BaBi3 (Cmcm) by r2SCAN+rVV10 → formation energy -0.54 eV/atom
CrSBr (Pmmn) by r2SCAN+rVV10 → shear modulus 25.6 GPa, Young's modulus 61.2 GPa, Poisson ratio 0.19, density 4.09 g/cm³, hydrostatic bulk modulus 22.6 GPa, universal anisotropy index 3.3 [measured: density 4.099 g/cm³ (single crystal, 294 K, X-ray density, single-crystal X-ray diffraction), bulk modulus 17.15 GPa (powder)]
LaNiSn (Pnma) by r²SCAN → elastic constant (C11) 121 GPa, elastic constant (C12) 46.3 GPa, elastic constant (C13) 59.9 GPa, elastic constant (C22) 123 GPa, elastic constant (C23) 50.0 GPa, elastic constant (C33) 83.0 GPa
Pr2Zr2O5S2 (I4/mmm), (001) plane strained biaxially by +3% by HSE → magnetic moment 0.36 μB/atom
Au3SnP7 (P2_1/m), absolute temperature 600 K by r²SCAN → lattice thermal conductivity (a) 0.68 W/(m K), lattice thermal conductivity (b) 0.76 W/(m K), lattice thermal conductivity (c) 0.70 W/(m K)
Pb2B2O5 (P1), (001) surface by r²SCAN → surface energy 0.61 J/m2
La2Zn5Al (Cmcm) by r²SCAN → states at the Fermi level 0.54 per eV per atom
KTbS2 (R-3m), Tb vacancy by HSE (remark: 4f levels left out) → transition level above valence band (-1/-3) 1.50 eV, transition level below conduction band (-1/-3) 1.70 eV
Na2Au3TlAs2 (R-3m) by r²SCAN → states at the Fermi level 0.031 per eV per atom
Ba2YSe3 (C2/m), absolute temperature 600 K by r2SCAN+rVV10 → frequency below which heat is carried in 100 nm grains (50%) 51 cm-1, frequency below which heat is carried in 100 nm grains (90%) 94 cm-1
Zr4CSb2P (P-3m1) by r²SCAN → bulk modulus 131 GPa
K2BaCd2H8 (R-3m) by r²SCAN → distance to the next valence band 0.25 eV
Sr3SbP (P2_1/c) by r2SCAN+rVV10 shifted to the HSE06 gap → calculated onset above band gap 0.26 eV, onset of direct absorption at 10 per μm 1.97 eV, direct absorption at 589 nm 18 per μm, efficiency of an ideal solar cell 0.5 μm thick by direct absorption 26.9 %
Ag2SnTe2S (Cmc2_1) by r2SCAN+rVV10 → distance to the next valence band 0.10 eV
Y2AuIn (Fm-3m) by r²SCAN → electrons per atom (filled shells, In 5p) 2.7, band centre from the Fermi level (filled shells, In 5p) -1.93 eV
Y8PdZn2 (C2/m) by r²SCAN → cohesive energy 3.90 eV/atom, density 5.28 g/cm³
AsTeS2 (P1) by r2SCAN+SOC (remark: The undoped crystal's own electrons and holes change the coefficient by 10 μV/K or more up to 10¹⁸ per cm³ at 900 K, and the second set's often at heavier doping and lower temperature too. Those values hang on the gap, and on giving electrons and holes the same relaxation time. r2SCAN usually makes a gap too narrow. HSE06 gives these bands a gap of 1.45 eV) → undoped conductivity over relaxation time (600 K) 0.00044 ×10¹⁸ per Ω m s, undoped conductivity over relaxation time (900 K) 0.022 ×10¹⁸ per Ω m s
Ba2MnF7 (I4cm) by r2SCAN+U → formation energy -3.66 eV/atom
Co2P3O10 (P-1) by r2SCAN+U → distance to the next valence band of its spin 0.16 eV
CdGaSbTe (R3m) by r2SCAN+SOC (remark: The undoped crystal's own electrons and holes change the coefficient by 10 μV/K or more up to 10¹⁸ per cm³ at 300 K, up to 10¹⁹ at 600 K and up to 10¹⁹ at 900 K, and the second set's often at heavier doping and lower temperature too. Those values, of which some even have their sign reversed, hang on the gap, and on giving electrons and holes the same relaxation time. r2SCAN usually makes a gap too narrow. HSE06 gives these bands a gap of 0.41 eV) → undoped Seebeck coefficient (a, 300 K) -152 μV/K, undoped Seebeck coefficient (a, 600 K) -121 μV/K, undoped Seebeck coefficient (a, 900 K) -120 μV/K, undoped Seebeck coefficient (c, 300 K) -192 μV/K, undoped Seebeck coefficient (c, 600 K) -89 μV/K, undoped Seebeck coefficient (c, 900 K) -24 μV/K
NaSrTa2O6F (Imma) by HSE → calculated least direct gap 5.61 eV
Sn2GeSe3 (C2/c) by vdW-DF-cx (remark: doubtful: it includes the strain energy of another functional's geometry) → formation energy -0.41 eV/atom
Ni2Zn3In (P6/mmm) by r²SCAN → wavelength (dip in reflectance) 720 nm, reflectance (dip in reflectance) 37 %
LaBi3Se6 (P2_1/m) by r2SCAN+rVV10 → electron density of states mass 1.1 m_e, effective density of conduction states at 300 K 3.1e+19 per cm³, distance to the next conduction band 0.13 eV, hole mass 1.1 m_e, hole density of states mass 1.4 m_e, effective density of valence states at 300 K 4.1e+19 per cm³